Computed values

compound  symmetry  system  experimental value  theory  remark  result
trigonal thallium plutonium vanadium chloride (TlPuVCl6)  P-31c, no. 163  -  -  r²SCAN+U+rVV10  -  distance to the convex hull 66 meV per atom; theoretical density 4.39 g/cm^3; heat of formation with spin-orbit effects included -1.796 eV/atom
PuH2Br  R-3m  -  -  r²SCAN+rVV10 shifted to the HSE06 gap  -  index of refraction at 589 nm for light polarized perpendicular to the c-axis 2.24; RI at 589 nm (along c) 2.16
orthorhombic rubidium copper phosphide (Rb2CuP)  Cmcm, no. 63  -  -  DFT-PBEsol  -  electron band mass 0.41 m0
amorphous Zr0.43Ti0.38Nb0.19O2.095  -  -  -  r²SCAN+rVV10  a learned potential made the glass  mass per unit volume 4.76 g/cm^3
1:2 ordered perovskite Ba3MgNb2O9(0001)/hexagonal WSe2(0001) junction  -  -  -  r²SCAN+rVV10 with HSE06 band edges  -  valence band step from WSe2 to Ba3MgNb2O9 -0.0225 eV; conduction band step from WSe2 to Ba3MgNb2O9 2.82 eV
Ca2IrZn3  P63/mmc  -  -  DFT (r2SCAN)  -  ⟨q_Bader⟩(Ca) 1.32 e; ⟨q_Bader⟩(Ir) -1.69 e; ⟨q_Bader⟩(Zn) -0.31 e
tetragonal SnFeSbO6  P4_2nm, no. 102  600 K  -  r²SCAN+U  -  lattice contribution to the thermal conductivity parallel to a 10 W m-1 K-1; lattice thermal conductivity along the b axis 10 W m-1 K-1; c-axis phonon thermal conductivity k_ph 12 W m-1 K-1
tetragonal TiGeO4  I-4m2, no. 119  -1% (001) biaxial strain  -  DFT (r2SCAN)  -  total energy per atom referenced to zero strain 2.195 meV per atom; mean in-plane normal stress in the tension-positive convention -3.327 GPa
tetragonal barium hafnium oxide (Ba2HfO4)  I4/mmm, no. 139  temperature: 300, mass of: Ba, mass: 40.0  -  Boltzmann equation in r²SCAN, with Ba's mass set to 40  -  share of κ_lat due to interband phonon tunnelling at 300 K (r2SCAN, Boltzmann equation, mass substitution on one element) 6.16 %; r2SCAN BTE 4ph share of heat-carrying phonon scattering at T = 300 K with mass substitution on one element 13.1 %; phonon mean free path at 50% cumulative lattice thermal conductivity at 300 K (BTE, r2SCAN, one element's mass changed) 24.6 nm; κ_L along a at 300 K (BTE, r2SCAN, one element's mass modified) 6.63 W m-1 K-1; κ_L along b at 300 K (r2SCAN, phonon BTE, modified mass for one element) 6.63 W m-1 K-1; r²SCAN Boltzmann transport lattice thermal conductivity κ_lat along c at 300 K with an artificial mass for one element 4.49 W m-1 K-1
monoclinic lithium manganese oxide (Li5Mn5O12)  C2/m, no. 12  -  -  r²SCAN+U  -  volume 9.9 Å^3/atom
hexagonal chromium palladium arsenide (CrPdAs)  P-62m, no. 189  -  -  DFT (r2SCAN)  -  imaginary dielectric function ε_2 (interband only) at 3 eV 12; imaginary dielectric function ε_2 (interband only) at 5 eV 7.0
orthorhombic SrGeSe2  Pmc2_1, no. 26  -  -  r²SCAN+rVV10  -  distance to the convex hull 42 meV per atom; atomisation energy per atom 4.15 eV/atom; theoretical density 5.12 g/cm^3
monoclinic GaSrBaGeN  P2_1/m, no. 11  -  -  HSE06 with spin–orbit coupling  -  n_i at 300 K 1.6e+16 cm⁻³; n_i at 600 K 1.6e+18 cm⁻³; n_i at 900 K 1e+19 cm⁻³
NbMnPt6  P4/mmm  -  -  r²SCAN with spin–orbit coupling  -  Nb orbital moment for magnetization along the c axis 0.006 μB; Nb orbital magnetic moment (spin quantization axis along a) 0.008 μB
Mn2AlB2 MAB phase  Cmmm  +3% biaxial strain in the (001) plane  unstrained Mn2AlB2 (Cmmm): ordered moment = 0.71 μB (for Mn, 1.6 K, neutron powder diffraction)  r²SCAN+rVV10  -  average DOS within approximately ±0.2 eV of the Fermi level 0.435 states/eV per atom; spin polarization near the Fermi level 14.58 %; largest local magnetic moment (spin contribution) 0.845 μB
BaMgGa3  Cmcm  -  -  DFT (r2SCAN)  -  wavelength of the reflectance dip 560 nm; reflectance at the local minimum of the reflection spectrum 48 %